Computed values

As1 In4 P1 Sb2 in I-4 by r2SCAN meta-GGA → lowest optical-branch frequency at the BZ center (negative for an imaginary mode) 48.31 1/cm, average κL at 300 K 12.88 W/(m K), lattice thermal conductivity perpendicular to the c axis at 300 K 12.95 W/(m K), lattice thermal conductivity parallel to c (300 K) 12.74 W/(m K), isotopically pure lattice thermal conductivity κ_pure at 300 K, averaged over x, y and z 12.91 W/(m K)
Al1 Cu4 In1 S6 in Cm, -2% [001] uniaxial strain by r2SCAN meta-GGA → mean atomic volume 18.8 Å3/atom
La1 Lu1 Mg1 O4 in Aem2 by SCAN (remark: doubtful) → mh* (harmonic average over directions) 1.859 m0
Al1 Bi2 Ti4 in I4/mcm by r2SCAN meta-GGA → magnitude of ms(Ti) with SOC 0.72 μB, total spin moment (SOC included) 3.81 μB per formula unit
olivine-type NaHoGeO4 by r2SCAN meta-GGA → E_f -2.71 eV/atom
Ag2 Na1 Sr1 Te4 in I4mm by r2SCAN+rVV10 → g(EF) 0.20 per eV per atom
Ca0.892Ba0.108O in Fm-3m, random mixed crystal by r2SCAN meta-GGA → E_f -3.12 eV/atom
Mg1 Mo1 O4 in Cmcm, 300 K by r2SCAN meta-GGA → phonon thermal conductivity (κph) 7.9 W/(m K), phonon thermal conductivity of the isotopically pure crystal 8.1 W/(m K), phonon thermal conductivity κph in grains of size 100 nm 5.7 W/(m K), thermal diffusivity due to phonons 3.4 mm²/s, isochoric heat capacity Cv 2.31 MJ/(m³ K), heat-capacity-weighted anharmonic linewidth-to-frequency ratio in percent 1.7
Al1 F5 Tl2 in Cmcm by r2SCAN meta-GGA → E_hull 12 meV per atom, E_coh per atom 4.44 eV/atom, D_calc 6.06 g cm⁻³, DFT+SOC formation energy -2.870 eV/atom
Ca2B6O11 in P21/c, interstitial O by DD-RSH-CAM (remark: further charges may be stable) → trap level Et − Ev (-/0) 4.29 eV, trap depth Ec − Et (-/0) 5.67 eV, trap level Et − Ev (2-/-) 5.61 eV, trap depth Ec − Et (2-/-) 4.35 eV
monoclinic Cu2GeS3 in Cc by r2SCAN+D4 → orientation-averaged shear modulus G 37.2 GPa, E_iso 97.5 GPa, isotropic transverse contraction ratio 0.310, stiffness matrix element C11 149 GPa, stiffness matrix element C12 59.6 GPa, stiffness matrix element C13 50.5 GPa
Mg2 S1 Se1 in Pmmn by r2SCAN meta-GGA → D_calc 3.49 g cm⁻³, energy relative to the most stable decomposition products 39 meV per atom, E_coh per atom 3.76 eV/atom
Ni6 Sb1 W1 in Pmm2 by r2SCAN meta-GGA → lightness (L*) 82, color coordinate a* 0.00, color parameter b* 0.00, C* value in CIELAB color space 0.00
HfIn2F8 in C2/m by DFT (PBEsol) (remark: doubtful) → polycrystalline shear wave velocity 1.545 km s⁻¹, Debye temperature from elastic constants 198.8 K
ZnAs in Pbca by DD-r2SCANH with spin-orbit coupling → computed band gap 0.88 eV; vs observed: band gap = 0.9 eV (diffuse reflectance)
Ag1 Se5 Y6 in C2/m by r2SCAN meta-GGA → Ag 4d projected DOS at the Fermi level (states/eV per Ag atom) 0.037, Y 4d projected DOS at the Fermi level (states/eV per Y atom) 0.59, Se 4p projected DOS at the Fermi level (states/eV per Se atom) 0.073